Computed values

formula	space group	system	method	result	lab value
zinc-blende aluminum arsenide (AlAs)	F-43m	-	r2SCAN meta-GGA	mean linear thermal expansion coefficient at 300 K 4.313 10⁻⁶/K; mean Grüneisen parameter at 300 K 0.622; heat capacity at constant pressure at 300 K 43.98 J/(mol K); entropy at 298.15 K 53.04 J/(mol K)	linear thermal expansion coefficient 5.2 10⁻⁶/K (300 K), Grüneisen parameter 0.66 (high-temperature value, thermal expansion), heat capacity 45.8 J/(mol K) (cubic, 300 K), standard entropy 60.2 J/(mol K) (cubic, 298 K)
SrLi	P4/mmm	-	DFT (PBEsol)	mean linear thermal expansion coefficient at 300 K 26.93 10⁻⁶/K; mean Grüneisen parameter at 300 K 0.938; heat capacity at constant pressure at 300 K 50.24 J/(mol K); entropy at 298.15 K 82.72 J/(mol K)	-
niobium arsenide (NbAs)	I4₁md	-	r2SCAN meta-GGA	mean linear thermal expansion coefficient at 300 K 6.352 10⁻⁶/K; mean Grüneisen parameter at 300 K 1.503; heat capacity at constant pressure at 300 K 46.16 J/(mol K); entropy at 298.15 K 54.80 J/(mol K)	heat capacity 46.08 J/(mol K) (Weyl semimetal phase, single crystal, 300 K, thermal relaxation calorimetry)
zircon-type scandium vanadate (ScVO4)	-	-	DFT (PBEsol)	mean linear thermal expansion coefficient at 300 K 5.425 10⁻⁶/K; mean Grüneisen parameter at 300 K 1.000; heat capacity at constant pressure at 300 K 111.06 J/(mol K); entropy at 298.15 K 110.82 J/(mol K)	linear thermal expansion coefficient 4.05 10⁻⁶/K (zircon, along a, 293 to 1473 K, high-temperature XRD)
KTaO3	Pm-3m	started as P4mm	DFT (PBEsol)	mean linear thermal expansion coefficient at 300 K 6.613 10⁻⁶/K; mean Grüneisen parameter at 300 K 1.535; heat capacity at constant pressure at 300 K 101.90 J/(mol K); entropy at 298.15 K 109.55 J/(mol K)	linear thermal expansion coefficient 6.8 10⁻⁶/K (single crystal), Grüneisen parameter 1.3 (perovskite, single crystal, 298 K), heat capacity 100 J/(mol K) (powder, 303.15 K, differential scanning calorimetry)
Ca₂MoSeO₈	I-4	-	r2SCAN meta-GGA	mean linear thermal expansion coefficient at 300 K 12.12 10⁻⁶/K; mean Grüneisen parameter at 300 K 1.332; heat capacity at constant pressure at 300 K 224.8 J/(mol K); entropy at 298.15 K 227.2 J/(mol K)	-
Rb₄HCl₃	Pm-3m	-	PET-OMAD-S (machine-learned potential)	mean linear thermal expansion coefficient at 300 K 38.72 10⁻⁶/K; mean Grüneisen parameter at 300 K 1.548; heat capacity at constant pressure at 300 K 199.76 J/(mol K); entropy at 298.15 K 361.92 J/(mol K)	-
FeRu3Al8	Immm	-	r2SCAN meta-GGA	mean linear thermal expansion coefficient at 300 K 7.848 10⁻⁶/K; mean Grüneisen parameter at 300 K 1.600; heat capacity at constant pressure at 300 K 259.0 J/(mol K); entropy at 298.15 K 253.1 J/(mol K)	-
rock-salt InP	Fm-3m	-	r2SCAN meta-GGA	mean linear thermal expansion coefficient at 300 K 17.44 10⁻⁶/K; mean Grüneisen parameter at 300 K 2.313; heat capacity at constant pressure at 300 K 49.96 J/(mol K); entropy at 298.15 K 74.36 J/(mol K)	InP (F-43m): linear thermal expansion coefficient 4.75 10⁻⁶/K (288 to 923 K), Grüneisen parameter 0.6 (high-temperature value, thermal expansion), heat capacity 46.94 J/(mol K) (300 K, handbook value), standard entropy 59.8 J/(mol K) (298.15 K, evaluated compilation)
YSc3S4	Pm-3m	-	PET-OMAD-S (machine-learned potential)	mean linear thermal expansion coefficient at 300 K 12.15 10⁻⁶/K; mean Grüneisen parameter at 300 K 1.836; heat capacity at constant pressure at 300 K 182.96 J/(mol K); entropy at 298.15 K 211.44 J/(mol K)	-
ZrHfO₄	I4₁/a	-	DFT (PBEsol)	mean linear thermal expansion coefficient at 300 K 10.59 10⁻⁶/K; thermal expansion coefficient across the c axis at 300 K 8.893 10⁻⁶/K; thermal expansion coefficient along the c axis at 300 K 13.98 10⁻⁶/K; mean Grüneisen parameter at 300 K 2.121; heat capacity at constant pressure at 300 K 116.22 J/(mol K); entropy at 298.15 K 115.50 J/(mol K)	-
CsCl-type CaPd	Pm-3m	-	PET-OMAD-S (machine-learned potential)	mean linear thermal expansion coefficient at 300 K 18.97 10⁻⁶/K; mean Grüneisen parameter at 300 K 1.770; heat capacity at constant pressure at 300 K 49.62 J/(mol K); entropy at 298.15 K 84.08 J/(mol K)	-